DFT results

CaAl2ThO6 [Pmn21] by r2SCAN meta-GGA -> K0 195 GPa
half-Heusler YNiBi by r2SCAN+rVV10 -> K0 91 GPa
ScWF6 [R-3] by r2SCAN+U -> K0 12 GPa
orthorhombic La2CuAlSe5 [Cmc21] by r2SCAN meta-GGA -> K0 64 GPa
orthorhombic BeAl2GeN4 [Pmn21] by r2SCAN meta-GGA -> K0 206 GPa
rhombohedral Y6UO12 [R-3] by r2SCAN+rVV10 -> K0 151 GPa
Zr6GeBi2 [P-62m] by r2SCAN meta-GGA -> K0 112 GPa
triclinic C10H34N4Rb2O22P4 [P-1] by rVV10 -> K0 22 GPa
cubic NbCuCo4 [F-43m] by PET-OMat-S (machine-learned potential) -> K0 184 GPa
triclinic K4PdP2S8 [P-1] by r2SCAN+rVV10 -> K0 20 GPa
trigonal YHf2Ru3 [P-3m1] by r2SCAN meta-GGA -> K0 176 GPa
monoclinic Bi6MgO7(PO4)2 [C2] by r2SCAN meta-GGA -> K0 54 GPa
rhombohedral Ba2SrPt9 [R-3m] by r2SCAN meta-GGA -> K0 136 GPa
tetragonal Ti5Pt3 [P4/mmm] by MACE-MPA-0 (machine-learned potential) (remark: doubtful: it relaxed to a cell whose proportions differ from the given one's by over 8%) -> K0 186 GPa
cubic NdPt4In [F-43m] by r2SCAN meta-GGA -> K0 170 GPa
Mo [Im-3m] by DFT (PBEsol) -> K0 280 GPa; vs experiment: bulk modulus = 272.5 GPa (bcc)
orthorhombic Y7SbS5 [Cmcm] by r2SCAN+rVV10 -> K0 91 GPa
tetragonal Fe6PtPdNi4 [P4mm] by DFT (PBEsol) -> K0 217 GPa
Ta3NbRu2 [P-1] by DFT (PBEsol) -> K0 241 GPa
monoclinic scandium(III) telluride [P21/m] by r2SCAN+rVV10 -> K0 36 GPa
monoclinic copper antimony diselenide [Pm] by r2SCAN+rVV10 -> K0 32 GPa
orthorhombic Sc2B2O [Amm2] by r2SCAN meta-GGA -> K0 140 GPa
zinc blende cadmium selenide [F-43m] by r2SCAN+D4 -> K0 53 GPa; vs experiment: CdSe (wurtzite, P63mc): bulk modulus = 53 GPa
Cs2SrCdSb2 [Pmc21] by r2SCAN+rVV10 -> K0 23 GPa